Simulation summary

| formula | space group | case | measured | theory | result |
|---|---|---|---|---|---|
| hexagonal HfB2 | - | pressurized to 5 GPa | HfB2 (AlB2 type, P6/mmm) at ambient pressure: heat capacity = 49.45 J/(mol K); HfB2 (P6/mmm) at ambient pressure: linear thermal expansion coefficient = 6.3 10⁻⁶/K (300 to 1300 K), linear thermal expansion coefficient = 6.39 10⁻⁶/K (polycrystal, in the basal plane, 298 to 1023 K, high-temperature X-ray diffraction), linear thermal expansion coefficient = 6.81 10⁻⁶/K (along c, 300 to 1000 K, X-ray diffraction) | DFT (PBEsol) | lowest zone-center optical phonon frequency (negative if imaginary) 461.9 cm^-1; αV/3 (300 K) 4.326 ppm/°C; linear thermal expansivity normal to the c-axis at room temperature 3.590 ppm/°C; linear thermal expansivity along c at room temperature 5.797 ppm/°C; average Grüneisen parameter at room temperature 1.344; molar heat capacity at constant pressure and 300 K 47.55 J/(mol K) |
| antifluorite K2Te | - | - | - | PET-OMAD-S (machine-learned potential) | lowest zone-center optical phonon frequency (negative if imaginary) 103.1 cm^-1; αV/3 (300 K) 24.33 ppm/°C; average Grüneisen parameter at room temperature 1.059; molar heat capacity at constant pressure and 300 K 75.33 J/(mol K); entropy at 298.15 K 145.65 J/(mol K) |
| half-Heusler LiInGe | - | - | - | DFT (PBEsol) | lowest zone-center optical phonon frequency (negative if imaginary) 182.9 cm^-1; αV/3 (300 K) 16.91 ppm/°C; average Grüneisen parameter at room temperature 1.315; molar heat capacity at constant pressure and 300 K 71.40 J/(mol K); entropy at 298.15 K 100.50 J/(mol K) |
| Ba2YInO5 | Ima2 | - | - | PBEsol, harmonic | PBEsol first phonon gap edge ratio (upper/lower, 1 if gapless) 1.17; harmonic ZPVE at the GGA-PBEsol level 45.7 meV atom⁻¹; PBEsol vibrational entropy S_vib at 298 K 259.2 J/(mol K) |
| YB2C2 | P4/mbm | - | - | PET-OMAD-S (machine-learned potential) | lowest zone-center optical phonon frequency (negative if imaginary) 151.1 cm^-1; αV/3 (300 K) 6.813 ppm/°C; average Grüneisen parameter at room temperature 1.393; molar heat capacity at constant pressure and 300 K 72.20 J/(mol K); entropy at 298.15 K 60.50 J/(mol K) |
| NbPtSi | Pnma | - | - | PBEsol, quasi-harmonic to first order, at constant pressure, with the electrons' part, if any | molar heat capacity Cp at room temperature using the PBEsol functional 69.6 J/(mol K) |
| Au | Fm-3m | - | linear thermal expansion coefficient = 14.2 10⁻⁶/K (fcc, 293 K), Grüneisen parameter = 3.1 (close-packed), heat capacity = 25.6 J/(mol K) (fcc, 293 K), standard entropy = 11.32 cal/(mol K) (fcc) | DFT (PBEsol) | αV/3 (300 K) 14.40 ppm/°C; average Grüneisen parameter at room temperature 3.159; molar heat capacity at constant pressure and 300 K 25.70 J/(mol K); entropy at 298.15 K 47.74 J/(mol K) |
| Ti3Ru2Os | P-3m1 | - | - | DFT (PBEsol) | αV/3 (300 K) 6.071 ppm/°C; average Grüneisen parameter at room temperature 1.680; molar heat capacity at constant pressure and 300 K 138.24 J/(mol K); entropy at 298.15 K 159.30 J/(mol K) |
| antifluorite Li2O | - | - | linear thermal expansion coefficient = 33.6 10⁻⁶/K (300 to 1280 K, mean linear coefficient), heat capacity = 54.1 J/(mol K) (298 K), standard entropy = 37.6 J/(mol K) (cubic, 298.15 K) | DFT (LDA) | αV/3 (300 K) 17.32 ppm/°C; average Grüneisen parameter at room temperature 1.329; molar heat capacity at constant pressure and 300 K 51.60 J/(mol K); entropy at 298.15 K 33.57 J/(mol K) |
| NbW2 | I4/mmm | - | - | PET-OMAD-S (machine-learned potential) | lowest zone-center optical phonon frequency (negative if imaginary) 148.4 cm^-1; αV/3 (300 K) 5.150 ppm/°C; linear thermal expansivity normal to the c-axis at room temperature 5.463 ppm/°C; linear thermal expansivity along c at room temperature 4.523 ppm/°C; average Grüneisen parameter at room temperature 1.551; molar heat capacity at constant pressure and 300 K 71.31 J/(mol K) |
| Ca3Bi2 | P-3m1 | - | - | DFT (PBEsol) | lowest zone-center optical phonon frequency (negative if imaginary) 60.72 cm^-1; αV/3 (300 K) 19.69 ppm/°C; average Grüneisen parameter at room temperature 1.538; molar heat capacity at constant pressure and 300 K 124.40 J/(mol K); entropy at 298.15 K 219.05 J/(mol K) |
| CaB2C4 | Amm2 | - | - | r2SCAN, quasi-harmonic to first order, at constant pressure, with the electrons' part, if any | heat capacity at constant pressure at room temperature (r2SCAN) 81.2 J/(mol K) |
| cubic BN | - | pressurized to 5 GPa | BN (F-43m) at ambient pressure: linear thermal expansion coefficient = 1.15 10⁻⁶/K (300 K, handbook value); BN (c-BN, cubic, F-43m) at ambient pressure: heat capacity = 15.79 J/(mol K) (298.15 K, adiabatic calorimetry); BN (phase not stated) at ambient pressure: standard entropy = 3.67 cal/(mol K) (298 K) | PET-OMAD-S (machine-learned potential) | αV/3 (300 K) 1.667 ppm/°C; average Grüneisen parameter at room temperature 0.802; molar heat capacity at constant pressure and 300 K 16.692 J/(mol K); entropy at 298.15 K 7.102 J/(mol K) |
| SrNi3O6 | Cmcm | element: Ni | - | a learned potential, harmonic, at constant volume, on a structure that the potential relaxed and DFT didn't | harmonic phonon heat capacity at 298 K calculated with a machine-learned potential 180 J/(mol K) |
| MgZnTe2 | P3m1 | - | - | DFT (PBEsol) | entropy at 298.15 K 162.20 J/(mol K) |
| B2 CoAl | Pm-3m | pressurized to 6 GPa | CoAl (cubic, Pm-3m) at ambient pressure: standard entropy = 54.4 J/(mol K) (298 K) | PET-OMAD-S (machine-learned potential) | αV/3 (300 K) 8.625 ppm/°C; average Grüneisen parameter at room temperature 1.662; molar heat capacity at constant pressure and 300 K 42.70 J/(mol K); entropy at 298.15 K 39.74 J/(mol K) |